Calculated properties

r2SCAN+rVV10 with HSE06 band edges gives a film of fcc Al (100) on monoclinic ZrO₂ (110), coincidence cell 2 (remark: this method failed a lab check: a barrier's change between two metals on one substrate) an n-type Schottky barrier height of 0.915 eV and a p-type Schottky barrier height of 4.29 eV. Experimentally, Al on ZrO2 has a Schottky barrier for electrons of 1.6 eV (film, internal photoemission).
r2SCAN meta-GGA predicts that Ti4InGaC2 (P-6m2) has a real part of the dielectric function at 633 nm of 8.0 and an imaginary dielectric function ε2(633 nm) of 21.
r2SCAN meta-GGA predicts that hexagonal ZnSc₃C₂ (P6₃/mmc, No. 194) has a lightness in the CIE L*a*b* color space of 77, a CIELAB a* (+ red, − green) of -3, a CIE 1976 b* coordinate of 6 and a chroma C* of 7.
vdW-DF2 gives monoclinic Zn₂MoO₇Te (P2₁, No. 4) a cell volume per atom of 16 Å³ per atom. In the lab, it shows a volume of 14.14 Å³/atom (293 K, diffraction).